Calculated properties

TPSS run on Pb3Hg2S4Te (Imm2) (remark: doubtful: it includes the strain energy of another functional's geometry) finished: formation energy = -0.20 eV/atom
r²SCAN+U run on CoMn3O8 (R-3m) finished: formation energy = -1.51 eV/atom
LAK run on Cd2SnGeAs4 (I-42m) (remark: doubtful: it includes the strain energy of another functional's geometry) finished: formation energy = -0.14 eV/atom
mBEEF run on Ti6MoWFe4 (I4/mmm) (remark: doubtful: it includes the strain energy of another functional's geometry) finished: formation energy = -0.23 eV/atom
r²SCAN run on Ga4GeSb2Se (I-4) finished: formation energy = -0.28 eV/atom
r²SCAN+rVV10 run on NpO2Br (P2_1/m) finished: formation energy = -2.72 eV/atom
r²SCAN run on Ti3VFe8 (R3m) finished: formation energy = -0.15 eV/atom
LDA run on FePtNiSi3 (Pmm2) (remark: doubtful: it includes the strain energy of another functional's geometry) finished: formation energy = -0.37 eV/atom
mBEEF run on CaMgCo2Si2 (P-3m1) (remark: doubtful: it includes the strain energy of another functional's geometry) finished: formation energy = -0.35 eV/atom
r²SCAN run on TaMo2Si6 (C222) finished: formation energy = -0.43 eV/atom
r²SCAN run on V2Ni8As (C2/m) finished: formation energy = -0.14 eV/atom
r²SCAN run on La3Pd3Ge8 (C2/m) finished: formation energy = -0.65 eV/atom
r²SCAN+rVV10 run on RaMgF4 (Cmcm) finished: formation energy = -4.03 eV/atom
r²SCAN run on Na3ScNp2S6 (C2/m) finished: formation energy = -1.94 eV/atom
rVV10 run on TiVS3Se (Cm) finished: formation energy = -1.11 eV/atom
r²SCAN run on NaMgSb (F-43m) finished: formation energy = -0.59 eV/atom
r²SCAN+rVV10 run on CaHg2O3 (C2/c) finished: formation energy = -1.44 eV/atom
PET-OMAD-S (machine-learned potential) run on ordered W0.75Mo0.25 (P4/mmm) finished: formation energy = 0.00 eV/atom
r²SCAN run on Li2VHO2 (P-3m1) finished: formation energy = -1.85 eV/atom
HSE06 run on In2Al2BAs2P3 (Cm) finished: formation energy = -0.34 eV/atom
r²SCAN run on VCoGa (P-62m) finished: formation energy = -0.22 eV/atom
MACE-MPA-0+D3(BJ) (machine-learned potential) run on Y2H2ClI3 (P3m1) finished: formation energy = -1.64 eV/atom
r²SCAN run on ordered Sn0.5Ge0.5O2 (I-4) finished: formation energy = -1.58 eV/atom
r²SCAN run on ScAl3Ge3 (R-3) finished: formation energy = -0.28 eV/atom
r²SCAN run on hexagonal Laves phase YOs2 finished: formation energy = -0.33 eV/atom [expt.: formation enthalpy -74.4 kJ/mol (powder, direct synthesis calorimetry at 1473 K)]
r²SCAN run on Sn3(P2O7)2 (P2_1/c) finished: formation energy = -2.11 eV/atom
r²SCAN+rVV10 run on Y2ZnAs2Se (Pnma) finished: formation energy = -1.42 eV/atom
r²SCAN run on LiScTi2O6 (R3) finished: formation energy = -3.33 eV/atom
r²SCAN+rVV10 run on CdAsP (C2) finished: formation energy = -0.14 eV/atom
r²SCAN+D3(BJ)-ATM run on K2LiScBr6 (I4/m) (remark: doubtful: it includes the strain energy of another functional's geometry) finished: formation energy = -2.12 eV/atom
r²SCAN+U run on YTi0.5Fe0.5O3 (Pnma), random solid solution finished: formation energy = -3.29 eV/atom
r²SCAN run on RbNiRhS3 (P2_1/m) finished: formation energy = -0.76 eV/atom